Measured properties

Measurements on C12H10AgN3O5 (C2, 62 atoms per cell, 100 K, diffraction) yield a unit-cell volume of 647 Å³.
By experiment, one obtains for La5Sb3 (D8_8, P63/mcm, Z = 2) a unit-cell volume of 509 Å³.
Measurements on Pr3AlN (Pm-3m, Z = 1, X-ray powder diffraction) yield a unit-cell volume of 123 Å³.
By experiment, one obtains for Na2Te (antifluorite, Fm-3m, Z = 4) a unit-cell volume of 394 Å³.
By experiment, one obtains for LaTiO3 (Pnma, 20 atoms per cell, 290 K, X-ray diffraction) a unit-cell volume of 251 Å³.
Measurements on K2Mo2O7 (P-1, 22 atoms per cell, diffraction) yield a unit-cell volume of 347 Å³.
Measurements on MnY3AlS7 (P63, Z = 2) yield a unit-cell volume of 491 Å³.
Measurements on YbSe (NaCl type, Fm-3m, 8 atoms per cell, 298 K) yield a unit-cell volume of 209 Å³.
By experiment, one obtains for MnP4O11 (P-1, Z = 4, diffraction) a unit-cell volume of 826 Å³.
Measurements on MnGa2H16C4S4N4 (C2/c, 124 atoms per cell, 293 K, diffraction) yield a unit-cell volume of 1360 Å³.
Measurements on In (body-centred tetragonal, I4/mmm, 2 atoms per cell) yield a unit-cell volume of 52 Å³.
By experiment, one obtains for CsFeP2H3CO10 (P21/c, Z = 4, 295 K, diffraction) a unit-cell volume of 930 Å³.
By experiment, one obtains for PbTe (rock-salt, Fm-3m, 8 atoms per cell) a unit-cell volume of 267 Å³.
Measurements on IrAl (B2, Pm-3m, 2 atoms per cell, Ir-rich, nominal 49 at.% Al, ingot alloy, XRD) yield a unit-cell volume of 27 Å³.
By experiment, one obtains for In2Si2Pb2O9 (Pna21, 60 atoms per cell, diffraction) a unit-cell volume of 840 Å³.
Measurements on AgO (C2/c, Z = 8, diffraction) yield a unit-cell volume of 213 Å³.
By experiment, one obtains for LaSiAs3 (Pbca, Z = 8, diffraction) a unit-cell volume of 955 Å³.
By experiment, one obtains for NdB4Os4 (P42/n, 18 atoms per cell, diffraction) a unit-cell volume of 229 Å³.
Measurements on UTe2PbO8 (P21/c, Z = 4, diffraction) yield a unit-cell volume of 758 Å³.
Measurements on NdB6 (cubic, Pm-3m, 7 atoms per cell) yield a unit-cell volume of 70 Å³.
Measurements on IrSn (NiAs type (B8), P63/mmc, 4 atoms per cell) yield a unit-cell volume of 77 Å³.
By experiment, one obtains for RhSn2 (CuAl2 type, I4/mcm, Z = 4, quenched from above 500 C) a unit-cell volume of 231 Å³.
Measurements on Tm5Re2O12 (C2/m, 38 atoms per cell, 293 K, diffraction) yield a unit-cell volume of 500 Å³.
Measurements on K2TeO3 (P-3, Z = 2, diffraction) yield a unit-cell volume of 241 Å³.
Measurements on PdSb (sudburyite, P63/mmc, 4 atoms per cell) yield a unit-cell volume of 81 Å³.
Measurements on CaZrF6 (ordered ReO3 type, cubic, Fm-3m, Z = 4, 298 K) yield a unit-cell volume of 607 Å³.
By experiment, one obtains for MoSe2 (P63/mmc, Z = 2, X-ray diffraction) a unit-cell volume of 121 Å³.
By experiment, one obtains for MoAlP2O9 (P4/ncc, Z = 4) a unit-cell volume of 674 Å³.
Measurements on KAg3Se2 (C2/m, Z = 4, diffraction) yield a unit-cell volume of 575 Å³.
By experiment, one obtains for Eu8C4I9N7 (P3m1, Z = 1, 293 K, diffraction) a unit-cell volume of 759 Å³.
Measurements on Mn2AlB2 (orthorhombic Fe2AlB2-type MAB phase, Cmmm, 10 atoms per cell, single crystal) yield a unit-cell volume of 93 Å³.
Measurements on Ce2O2S (trigonal oxysulphide, P-3m1, 5 atoms per cell, 0.072 K, neutron powder diffraction) yield a unit-cell volume of 96 Å³.